Simulation summary

crystal; space group; system; theory; remark; result; experimental value
BiGeSBr₃; P3m1; -; r2SCAN+D4; -; net moment 0.0 μB/atom; -
zinc-blende AlAs; -; [001] axis strained by +4.5%, remaining dimensions unchanged; LAK; without LO-TO splitting; top optical phonon 346 cm-1; unstrained AlAs (zinc blende, F-43m): highest zone-centre phonon = 363 cm⁻¹ (Raman)
1T-HfS2; P-3m1; sheet, 2 layers; LDA; -; cleavage energy 0.2 J/m2; -
La2BiI2; R-3m; -; r2SCAN+rVV10; -; exfoliation energy 12.0 meV/Å²; -
fluorite-type CoSi2; Fm-3m; at 15 GPa; MACE-MPA-0 (machine-learned potential); without LO-TO splitting; top optical phonon 356 cm-1; -
Br₂O; Pna2₁; -; r2SCAN+D4; -; computed band gap 1.6 eV; -
KZrTe₂; R3m; -; r2SCAN+rVV10; -; "largest atomic moment 0.56 μB; magnetisation 0.00 T; lead of parallel spins over the best other order -1.3 meV per magnetic atom"; -
hawleyite (CdS); -; 2 GPa; SCAN; -; volume 24 Å³/atom; CdS (F-43m) at ambient pressure: volume = 24.81 Å³/atom (diffraction)
TaW; P4/nmm; 2 + 2 superlattice; PBEsol; -; "density of states within about 0.4 eV of the Fermi level 0.625 states/eV per atom; Drude plasma energy (mean over directions) 7.643 eV; Drude plasma energy (in the basal plane) 7.786 eV; Drude plasma energy (along c) 7.348 eV; resistivity times mean free path, ρλ (mean over directions) 7.146 10⁻¹⁶ Ω m²; resistivity times mean free path, ρλ (in the basal plane) 6.867 10⁻¹⁶ Ω m²"; -
TaNbW2S4Se4; P-6m2; +0.8% biaxial strain in the (0001) plane; optB88-vdW; doubtful: it includes the strain energy of another functional's geometry; energy relative to the unstrained cell -5.241 meV/atom; -
Zr₄RhCu; I422; -; r2SCAN; -; "density 7.61 g/cm³; cohesive energy 5.71 eV/atom; states at Fermi level 1.07 per eV per atom"; -
Rb₂AlBiH₂; Imm2; -; r2SCAN; -; computed least direct gap 1.76 eV; -
AcI₃; P6₃/m; -; r2SCAN+rVV10; -; computed band gap 3.3 eV; -
fluorite-type PtAl₂; -; biaxially strained by +4.5% in the (110) plane; PBEsol; -; lowest optical phonon at the zone centre (negative if imaginary) 208.4 cm⁻¹; -
VBr3; P-1; -; r2SCAN+U+rVV10; -; "density 4.39 g/cm³; energy above competing phases -59 meV/atom"; VBr3 (R-3): density = 4.41 g/cm³ (X-ray density)
AgCu₂Se₂; P4̄2₁m; -; r2SCAN; -; energy of formation -0.2 eV/atom; -